Experimental results

compound	volume of the conventional unit cell (measured) [Å³]
ErMnO3 (P63cm, Z = 6, polycrystal, X-ray diffraction)	369.4
Pt3Ti (L1_2, Pm-3m, Z = 1, 298 K)	59.23
Cd (hexagonal, P63/mmc, 2 atoms per cell)	43.18
Ni2P2O7 (P21/c, 22 atoms per cell, diffraction)	234.9
C8H20I4N2O2Pb (C2/c, Z = 4, 100 K, diffraction)	1885
V3Sn (beta-W type, Pm-3n, 8 atoms per cell, polycrystal, X-ray diffraction)	122
CeAl8Co2 (Pbam, 44 atoms per cell, 293 K, diffraction)	721.7
BaHCl (PbFCl type, P4/nmm, 6 atoms per cell)	139.9
ZnH12C2S2N6O6 (Fdd2, 232 atoms per cell, 293 K, diffraction)	2459
SnO2 (tetragonal, P42/mnm, Z = 2)	71.91
Er3Ni6Al2 (Ce3Ni6Si2 type, Im-3m, Z = 4)	700.2
SrPd (Cmcm, 8 atoms per cell)	214.2